With a hybrid's calculation of manganese's light (HSE06 ΔSCF on r²SCAN+U's structure, scaled to measurement), we obtain for calciotantite (CaTa4O11) an Eem(Mn²⁺) of 2.061 eV.
With HSE06 hybrid DFT, we obtain for a random solid solution of Ga1.5As0.5O3 in C2/m (remark: The cell didn't keep the structure that is given, since its atoms moved up to 1.1 Å from their sites, so its values are those of a distorted form) a theoretical electronic band gap Eg with SOC included of 3.30 eV.